Calculated properties

[DFT (r2SCAN)] tetragonal Hf₂Co₂Al [P4/mbm], element: H: mean binding energy of H in the voids = 0.38 eV, swelling on filling with H = 3.8 %, H atoms taken up per formula unit = 1, energy above rivals once filled with H = 151 meV per atom, volume that each H atom adds = 3.1 Å³
[DFT (PBEsol)] Bi2WO6 [Pca21]: energy of formation = -1.77 eV per atom [measured: formation enthalpy -1441 kJ/mol, or -1.659 eV/atom (oxide-melt solution calorimetry)]
[r²SCAN+rVV10] orthorhombic perovskite BaZrS₃: energy of formation = -2.16 eV per atom
[r²SCAN+rVV10] Cs3Sb2Br6Cl3 [P-3m1]: band centre from the valence band top (filled shells, Br 4p) = -2.39 eV, electrons per atom (filled shells, Cl 3p) = 5.6, band centre from the valence band top (filled shells, Cl 3p) = -2.87 eV
[WC] SrAlPd2Ga [I-4m2]: density of states within about 0.2 eV of the Fermi level = 0.500 states/eV per atom
[CAM-B3LYP] rhombohedral Cu₂ScInO₄ [R3̄m]: calculated band gap = 5.16 eV
[HSEsol] HgSiS2F6 [P-1]: calculated band gap = 1.86 eV
[r²SCAN+U] orthorhombic Cd₂PuO₅ [Cmcm]: energy above hull = 131 meV/atom, density = 7.21 g/cm³
[r²SCAN+rVV10] CdTe(110) (F4̄3m) deposited on BaB₂Se₆(001) (Cmce): work of separation = 0.24 J/m², shortest distance across = 2.90 Å, interface dipole = -0.10 eV
[r²SCAN+rVV10] C18H30Br2N6O8 [P-1]: energy above hull = 189 meV/atom, cohesive energy = 4.50 eV/atom, density = 1.80 g/cm³
[r²SCAN with HSE06 band edges] crystalline MoV on amorphous HfO2 with 4.5 O/nm² between them (remark: a learned potential made the glass; doubtful): hole barrier = 3.91 eV
[DFT (r2SCAN)] monoclinic Ba₈Pt₄Ag [Cm]: electrons per atom (filled shells, Ba 5p) = 6.0, band centre from the Fermi level (filled shells, Ba 5p) = -14.16 eV, electrons per atom (filled shells, Pt 5d) = 9.5, band centre from the Fermi level (filled shells, Pt 5d) = -2.92 eV, electrons per atom (filled shells, Ag 4d) = 9.9, band centre from the Fermi level (filled shells, Ag 4d) = -4.52 eV
[DFT (r2SCAN)] cubic FeIr₃ [Pm3̄m], Mo at infinite dilution (remark: it replaces Fe): heat of solution at saturation = -0.31 eV, change of volume = 3.2 Å³ per solute atom, solute moment = 0.1 μB
[DFT (PBEsol)] CrB-type YGe [Cmcm], +1.2% shear deformation between [010] and [100]: lowest optical phonon at the zone centre (negative if imaginary) = 108.5 cm⁻¹
[DFT (r2SCAN)] monoclinic Cs₂KYH₆ [P2₁]: volume = 21.0 Å³ per atom
[DFT (r2SCAN)] CsIrZnH6 [P312]: distance to the next valence band = 0.00 eV
[DFT (r2SCAN)] monoclinic Y₂MgHfO₆ [P2₁/c]: electron Frohlich coupling = 3.20, electron polaron binding = 231 meV, electron polaron mass = 2.4 m_e, hole Frohlich coupling = 4.39, hole polaron binding = 329 meV, mean longitudinal polar phonon = 69 meV
[r²SCAN+U] rhombohedral YScCr₂O₆ [R3]: energy of formation = -3.13 eV per atom
[DFT (r2SCAN)] LuRu3O9 [P21/m]: energy above hull = 0.0 meV/atom, cohesive energy = 5.36 eV/atom, density = 7.04 g/cm³
[r²SCAN+D3(BJ)] monoclinic C₁₂H₄Br₄O₂ [P2₁/c]: shortest distance from C to its first shell of neighbours = 1.079 Å, longest distance from C to its first shell of neighbours = 1.470 Å
[DD-r²SCANH] monoclinic ZrSe₂I₂ [C2/m], (001) in-plane biaxial strain of +2%: calculated smallest direct gap = 2.425 eV
[DFT (r2SCAN)] tetragonal ZrW₆Mo [P4/mmm]: elastic constant (C11) = 431 GPa, elastic constant (C12) = 219 GPa, elastic constant (C13) = 174 GPa, elastic constant (C33) = 460 GPa, elastic constant (C44) = 111 GPa, elastic constant (C66) = 142 GPa
[DD-RSH-CAM] tetragonal Ag₂MgSiS₄ [I4̄], missing sulfur atom (VS): transition level above valence band (+2/0) = 1.29 eV, transition level below conduction band (+2/0) = 2.33 eV, transition level above valence band (0/-1) = 3.15 eV, transition level below conduction band (0/-1) = 0.48 eV
[AM05] InGa4N2As3 [R3m]: density of states within about 0.2 eV of the Fermi level = 0.092 states/eV per atom